Mg3Mn2N4 (P1) by r2SCAN meta-GGA => atomic volume 10.4 Å^3/atom
cubic LiTaOsSi (F-43m) by WC => atomic volume 13.8 Å^3/atom
GaSb (Cmc21) by r2SCAN+D4 => atomic volume 28.4 Å^3/atom
hexagonal HfBeGe (P6_3/mmc) by r2SCAN meta-GGA => atomic volume 14.6 Å^3/atom
GdTiO3 (P63/mmc) by SevenNet-0 (machine-learned potential) => atomic volume 13.4 Å^3/atom
monoclinic Sc2Ti2O7 (C2/m) by HSE06 hybrid DFT => atomic volume 13.0 Å^3/atom
monoclinic CeSbOSe2 (P2_1/m) by r2SCAN meta-GGA => atomic volume 23.9 Å^3/atom
orthorhombic BaNi4As2 (Cmmm) by r2SCAN meta-GGA => atomic volume 17.1 Å^3/atom
orthorhombic Sc4Cu3Ag (Pmmm) by r2SCAN meta-GGA => atomic volume 17.7 Å^3/atom
CsRb(BH4)2 (P-3m1) by r2SCAN meta-GGA => atomic volume 14.4 Å^3/atom
monoclinic VAg5 (P2/m), P = 1.5 GPa by SevenNet-0 (machine-learned potential) => atomic volume 17.2 Å^3/atom
B2 HoHg by r2SCAN meta-GGA => atomic volume 24.7 Å^3/atom; vs measured: volume = 24.23 Å³/atom (diffraction)
tetragonal Ga4NPAs2 (P-4m2) by GGA-PBEsol => atomic volume 18.7 Å^3/atom
monoclinic AgAsO3 (C2/m) by r2SCAN meta-GGA => atomic volume 12.2 Å^3/atom; vs measured: AgAsO3 (Pca21): volume = 13.57 Å³/atom (diffraction)
Cu12Ni2SiTe12 (P1) by GGA-PBEsol => atomic volume 21.1 Å^3/atom
Ruddlesden-Popper Eu3Ti2O7 by r2SCAN meta-GGA => atomic volume 12.7 Å^3/atom
tetragonal SnPb4S2Te3 (I4mm) by GGA-PBEsol => atomic volume 30.0 Å^3/atom